SrY₂Se₄ (space group Pnma) was studied in DFT-r2SCAN, where its incompressibility equals 55 GPa.

Experimentally, FePt (L1_0 tetragonal, P4/mmm) has a bulk modulus of 231 GPa (300 K, high-pressure synchrotron powder XRD). Within DFT-r2SCAN, FePt (space group C2/m) is found to have an incompressibility of 201 GPa.

Experiment gives Ti2O3 (R-3c) a bulk modulus of 207.63 GPa (α-Al2O3 type, 296 K, adiabatic, Hill average of single-crystal constants, ultrasonic pulse). Within DFT-PBE, α-Ti₂O₃ is found to have an incompressibility of 213 GPa.

Within DFT-r2SCAN, Gd₆MoO₁₂ (space group R-3) is found to have an incompressibility of 149 GPa.

ScInO₃ (space group R3c) was studied in DFT-r2SCAN, where its incompressibility equals 182 GPa.

Within r²SCAN+rVV10, BaTeSe₃ (space group Pnma) is found to have an incompressibility of 29 GPa.

Al₅PAs₃Sb (space group Imm2) was studied in PET-MAD-S 1.6+D3(BJ) (machine-learned potential), where its incompressibility equals 68 GPa.

SrRu₂IrGa₄ (space group R-3m) was studied in DFT-r2SCAN, where its incompressibility equals 106 GPa.

Within r²SCAN+rVV10, C2H3CuN4S (space group P21/c) is found to have an incompressibility of 27 GPa.

Within DFT-r2SCAN, LaNiGe (space group P-6m2) is found to have an incompressibility of 92 GPa.

CaMg₅(CO₃)(PO₄)₃(OH) (space group P-1) was studied in r²SCAN+rVV10, where its incompressibility equals 96 GPa.

In the lab, BiCuOSe (P4/nmm) shows a bulk modulus of 83 GPa (powder, synchrotron XRD in diamond anvil cell). BiCuOSe (space group P4/nmm) was studied in DFT-HSE06, where its incompressibility equals 86 GPa.

Within DFT-PBEsol, Na2InRhCl6 (space group R3) is found to have an incompressibility of 17 GPa.

Within SevenNet-l3i5+D3(BJ) (machine-learned potential), C₂N₂Se₃ (space group Pnma) is found to have an incompressibility of 13 GPa.

As measured, Bi2Al4O9 (Pbam) has a bulk modulus of 122 GPa (synchrotron powder XRD in diamond anvil cell). Within DFT-r2SCAN, mullite-type Bi₂Al₄O₉ is found to have an incompressibility of 122 GPa.

Mn₂ZnN (space group Cmcm) was studied in DFT-r2SCAN, where its incompressibility equals 101 GPa.

Y₂MgPt₃Ge₄ (space group P-4m2) was studied in DFT-r2SCAN, where its incompressibility equals 123 GPa.

Measurements on CuAl2 (I4/mcm) find a bulk modulus of 117 GPa (powder, equation of state fit). Within DFT-r2SCAN, theta-CuAl2 (space group I4/mcm) is found to have an incompressibility of 115 GPa.

Sc₆Ni₅ (space group Immm) was studied in DFT-r2SCAN, where its incompressibility equals 99 GPa.

VP₂O₇ (space group P-1) was studied in r²SCAN+U, where its incompressibility equals 44 GPa.

Within PET-OMAD-S (machine-learned potential), HfScRu (space group Pmma) (superlattice with 2/2 periodicity) is found to have an incompressibility of 107 GPa.

Ag₂MgHfO₄ (space group C2/c) was studied in DFT-r2SCAN, where its incompressibility equals 125 GPa.

Within r²SCAN+rVV10, VNi₁₂Ge₃ (space group P4/mmm) is found to have an incompressibility of 228 GPa.

MnAl₃N₄ (space group P-4m2) was studied in DFT-r2SCAN, where its incompressibility equals 196 GPa.